Crystal & Space group & System & Theory & Calculated bandgap [eV] & observed \\
\hline
TiP-type AsZr & P6$_{3}$/mmc & P63/mmc before relaxation & r2SCAN & 0.0 & band gap = 0 eV (metallic, no gap) \\